Calculated properties

With r2SCAN meta-GGA, we obtain for Ba<sub>2</sub>Yb(BO<sub>3</sub>)<sub>2</sub> in C2/m, no. 12 a density of 6.11 g/cc, a signed distance to the hull of all other phases (positive above) of -34 meV/atom, a cohesive energy E<sub>c</sub> of 6.29 eV per atom and a D(E<sub>F</sub>) of 0.07 per eV per atom.

With r2SCAN meta-GGA, we obtain for TiRhIrAl in P4mm, no. 99 (at the lattice parameters of TiRhCoAl) a computed band-gap energy of 0.00 eV.

With r2SCAN with the coupling to phonons, we obtain for Mg<sub>2</sub>IrH<sub>6</sub> in Fm-3m, no. 225 a r2SCAN Sommerfeld coefficient of 20.80 mJ/(mol K²).

With r2SCAN meta-GGA, we obtain for SrCaSi<sub>2</sub>N<sub>4</sub> in Pc, no. 7 a volume of 12.6 A^3/atom.

Calculations on CdZnIn<sub>4</sub>O<sub>8</sub> in F-43m, no. 216 with SevenNet-0 (machine-learned potential) yield a frequency of the lowest Γ-point optical mode (negative values denote imaginary frequencies) of 69.46 1/cm.

With GGA-PBEsol, we obtain for löllingite (FeAs<sub>2</sub>) a lattice constant a of 5.251 angstrom, a b of 5.912 angstrom, a c-axis lattice parameter of 2.842 angstrom, a density of 7.743 g/cc, a nearest-neighbor distance averaged over all atoms of 2.328 angstrom and a minimum distance from Fe to its nearest neighbors of 2.328 angstrom. When it is measured, a = 5.301, b = 5.986, c = 2.882 Å (powder, on the paper's own axes) and the density is 7.472 g/cm³ (loellingite, calculated from X-ray cell).

With r2SCAN meta-GGA, we obtain for ZrFeSi in Pnma, no. 62 a total magnetic moment per atom of 0.67 Bohr magnetons per atom.

Calculations on Li2CAs2 in I4/mmm with GGA-PBEsol yield a frequency of the lowest Γ-point optical mode (negative values denote imaginary frequencies) of 34.80 1/cm.